DFT results

Q: What does DFT-r2SCAN give for Hf4C2S (space group R-3m)?
A: The energy above hull is 39 meV/atom, the cohesive energy is 7.38 eV/atom, the states at Fermi level is 0.26 per eV per atom, the unenhanced Sommerfeld coefficient is 4.34 mJ/(mol K²), the density is 11.73 g/cm³ and the formation energy with spin-orbit coupling is -1.142 eV/atom.

Q: What does DFT-r2SCAN give for BaAg₂In (space group R3̄m)?
A: The energy above hull is 46 meV/atom, the cohesive energy is 2.86 eV/atom, the states at Fermi level is 0.50 per eV per atom, the unenhanced Sommerfeld coefficient is 4.68 mJ/(mol K²) and the density is 6.72 g/cm³.

Q: What does r2SCAN+rVV10 give for B1 HoSb (remark: 4f levels left out)?
A: The energy above hull is 0.0 meV/atom, the states at Fermi level is 0.11 per eV per atom, the unenhanced Sommerfeld coefficient is 0.54 mJ/(mol K²), the density is 8.26 g/cm³ and the formation energy with spin-orbit coupling is -1.370 eV/atom.

Q: What does PBEsol+DMFT give for CdI2-type PdTe₂?
A: The electronic heat capacity coefficient γ is 3.504 mJ/(mol K²).
Measurements on it find a Sommerfeld coefficient of 6 mJ/(mol K²) (from 0.4 to 3 K, from the normal state's heat capacity, on a single crystal).

Task: estimate the PBEsol+DMFT result for TiIrCo₄ (space group F4̄3m) (+2.4% strain along the [001] axis, no transverse cell relaxation).
Answer: electronic heat capacity coefficient γ 91.62 mJ/(mol K²)

Task: estimate the PBEsol+DMFT result for Ti2W2C3 (space group C2/m).
Answer: electronic heat capacity coefficient γ 5.579 mJ/(mol K²)

Q: What does PBEsol+DMFT give for Sr2CuO3 (space group Immm) (+3% biaxial strain in the (100) plane, other dimensions held)?
A: The electronic heat capacity coefficient γ is 2.640 mJ/(mol K²).

Task: estimate the DFT-r2SCAN result for Sc5Rh4In (space group P4/mmm).
Answer: energy above hull 16 meV/atom, cohesive energy 5.39 eV/atom, states at Fermi level 0.41 per eV per atom, unenhanced Sommerfeld coefficient 9.7 mJ/(mol K²) and density 7.04 g/cm³

Q: What does DFT-r2SCAN give for BaAlSn (space group Pnma)?
A: The energy above hull is 64 meV/atom, the cohesive energy is 3.48 eV/atom, the states at Fermi level is 0.25 per eV per atom, the unenhanced Sommerfeld coefficient is 1.77 mJ/(mol K²), the density is 4.89 g/cm³ and the formation energy with spin-orbit coupling is -0.514 eV/atom.

Task: estimate the PBEsol+DMFT result for PdRhIn₂ (space group Fm3̄m).
Answer: electronic heat capacity coefficient γ 4.980 mJ/(mol K²)

Q: What does PBEsol+DMFT give for Ta2Co6B (space group Fm-3m)?
A: The electronic heat capacity coefficient γ is 31.338 mJ/(mol K²).

Task: estimate the r2SCAN, harmonic, at constant volume result for Hf3Si2 (space group P4/mbm).
Answer: harmonic heat capacity at 298 K by r2SCAN 113.0 J/(mol K)

Task: estimate the r2SCAN+rVV10 result for amorphous indium zinc oxide (In₀.₆₈Zn₀.₃₂O₁.₃₄) (remark: a learned potential made the glass).
Answer: vibrational entropy at 300 K 2.75 k_B per atom and zero-point energy 58.6 meV/atom

Q: What does PBEsol+DMFT give for La₂RuCo₃(101̄0) surface (space group P6₃/mmc) (slab thickness = 4.4 Å)?
A: The electronic heat capacity coefficient γ is 83.52 mJ/(mol K²).

Q: What does DFT-r2SCAN give for Co8Ga (space group I4/mmm)?
A: The energy above hull is 23 meV/atom, the cohesive energy is 4.54 eV/atom, the states at Fermi level is 0.59 per eV per atom, the unenhanced Sommerfeld coefficient is 12.42 mJ/(mol K²) and the density is 8.99 g/cm³.

Q: What does harmonic phonons in HSE06 (with PBEsol+U's Born charges) give for Ba₄SrFeW₂O₁₂ (space group C2/m) (element: Sr)?
A: The ratio of the lowest phonon gap's upper edge to its lower (1 if there is no gap) by HSE06 is 1.05, the zero-point energy by HSE06 is 53.9 meV per atom, the vibrational entropy at 298 K by HSE06 is 526 J/(mol K), the harmonic heat capacity at 298 K by HSE06 is 410 J/(mol K), the mean frequency of Sr's vibrations by HSE06 is 172 cm⁻¹ and the mean force constant of Sr by HSE06 is 172 N/m.

Q: What does PBEsol+DMFT give for Ag₂CuInS₄ (space group Fmm2)?
A: The electronic heat capacity coefficient γ is 16.632 mJ/(mol K²).

Q: What does PBEsol+DMFT give for Ca2CrO4 (space group I4/mmm) (+3% shear strain between [110] and [001])?
A: The electronic heat capacity coefficient γ is 37.170 mJ/(mol K²).

Task: estimate the r2SCAN+rVV10 result for Ba₂YS₃ (space group P3̄m1).
Answer: energy above hull 35 meV/atom, cohesive energy 5.37 eV/atom, states at Fermi level 0.27 per eV per atom, unenhanced Sommerfeld coefficient 3.78 mJ/(mol K²) and density 4.60 g/cm³

Q: What does DFT-r2SCAN give for L12 DyAl₃?
A: The energy above hull is 16 meV/atom, the states at Fermi level is 0.27 per eV per atom, the unenhanced Sommerfeld coefficient is 2.52 mJ/(mol K²) and the density is 5.33 g/cm³.
In experiments on DyAl3 (phase not stated), the density is 5.267 g/cm³ (X-ray density).

Q: What does r2SCAN+rVV10 give for C₆H₁₄N₄ (space group C2/c)?
A: The vibrational entropy (50 K) is 31 J/(mol K), the vibrational entropy (100 K) is 84 J/(mol K), the vibrational entropy (200 K) is 173 J/(mol K), the vibrational entropy (298 K) is 245 J/(mol K), the vibrational entropy (600 K) is 430 J/(mol K) and the vibrational entropy (1000 K) is 626 J/(mol K).

Q: What does DFT-r2SCAN give for Cu₂MgSiSeS₃ (space group Cm)?
A: The vibrational entropy (50 K) is 25.6 J/(mol K), the vibrational entropy (100 K) is 76.0 J/(mol K), the vibrational entropy (200 K) is 165.6 J/(mol K), the vibrational entropy (298 K) is 232.0 J/(mol K), the vibrational entropy (600 K) is 362.4 J/(mol K) and the vibrational entropy (1000 K) is 461.6 J/(mol K).

Q: What does r2SCAN, harmonic give for Ca₃Co₂O₆ (space group R3̄c)?
A: The ratio of the lowest phonon gap's upper edge to its lower (1 if there is no gap) by r2SCAN is 1.08, the zero-point energy by r2SCAN is 61.8 meV per atom, the vibrational entropy at 298 K by r2SCAN is 210 J/(mol K) and the harmonic heat capacity per volume at 298 K by r2SCAN is 2.96 MJ/(m³·K).

Q: What does PBEsol+DMFT give for Co₃Zn(112̄0) surface (space group P6̄m2) (slab thickness = 5.0 Å)?
A: The electronic heat capacity coefficient γ is 151.96 mJ/(mol K²).

Q: What does DFT-r2SCAN give for ordered Hg₀.₂Cd₀.₈O (space group C2/m)?
A: The energy above hull is 47 meV/atom, the cohesive energy is 2.94 eV/atom, the states at Fermi level is 0.05 per eV per atom, the unenhanced Sommerfeld coefficient is 0.24 mJ/(mol K²), the density is 9.12 g/cm³ and the formation energy with spin-orbit coupling is -1.042 eV/atom.

Q: What does r2SCAN+U give for CaCoP₄O₁₂ (space group C2/c)?
A: The vibrational entropy (50 K) is 22 J/(mol K), the vibrational entropy (100 K) is 76 J/(mol K), the vibrational entropy (200 K) is 191 J/(mol K), the vibrational entropy (298 K) is 293 J/(mol K), the vibrational entropy (600 K) is 527 J/(mol K) and the vibrational entropy (1000 K) is 734 J/(mol K).

Task: estimate the DFT-r2SCAN result for Mg₂RhIrO₆ (space group R3).
Answer: vibrational entropy (50 K) 6 J/(mol K), vibrational entropy (100 K) 30 J/(mol K), vibrational entropy (200 K) 99 J/(mol K), vibrational entropy (298 K) 164 J/(mol K), vibrational entropy (600 K) 312 J/(mol K) and vibrational entropy (1000 K) 433 J/(mol K)

Task: estimate the DFT-r2SCAN result for LaYSc4 (space group Cmcm).
Answer: energy above hull 100 meV/atom, cohesive energy 3.93 eV/atom, states at Fermi level 1.26 per eV per atom, unenhanced Sommerfeld coefficient 17.82 mJ/(mol K²) and density 4.02 g/cm³

Q: What does DFT-r2SCAN give for Ni5Zn4In (space group P4/mmm)?
A: The energy above hull is 42 meV/atom, the cohesive energy is 3.36 eV/atom, the states at Fermi level is 0.55 per eV per atom, the unenhanced Sommerfeld coefficient is 13.1 mJ/(mol K²) and the density is 9.06 g/cm³.

Task: estimate the DFT-r2SCAN result for MnGa₂Se₂S₂ (space group P1).
Answer: isochoric heat capacity (50 K) 49.7 J/(mol K), isochoric heat capacity (100 K) 100.1 J/(mol K), isochoric heat capacity (200 K) 146.3 J/(mol K), isochoric heat capacity (298 K) 160.3 J/(mol K), isochoric heat capacity (600 K) 170.8 J/(mol K) and isochoric heat capacity (1000 K) 172.9 J/(mol K)

Task: estimate the DFT-r2SCAN result for Sc4AgInAl2 (space group R-3m).
Answer: energy above hull 37 meV/atom, cohesive energy 3.99 eV/atom, states at Fermi level 0.74 per eV per atom, unenhanced Sommerfeld coefficient 13.92 mJ/(mol K²) and density 4.65 g/cm³

Q: What does DFT-r2SCAN give for Ca2Ni3PtSi4 (space group P-4m2)?
A: The energy above hull is 12 meV/atom, the cohesive energy is 4.98 eV/atom, the states at Fermi level is 0.47 per eV per atom, the unenhanced Sommerfeld coefficient is 11.0 mJ/(mol K²), the density is 6.07 g/cm³ and the formation energy with spin-orbit coupling is -0.729 eV/atom.